## Cl₂Cr (Pnnm)
r2SCAN+rVV10 results
net magnetic moment: 0.00 μB/atom

## CdGeLi₂ (F4̄3m), (100) surface plane
r²SCAN results
surface energy: 0.75 J/m2

## rock salt OSr
GGA-PBEsol results
volume: 16.9 Å³/atom
experiment: volume = 17.18 Å³/atom (diffraction)

## Hg₃STe₂ (I4̄m2)
GGA-PBEsol results
lowest optical phonon at the zone centre (negative if imaginary): 15.21 cm⁻¹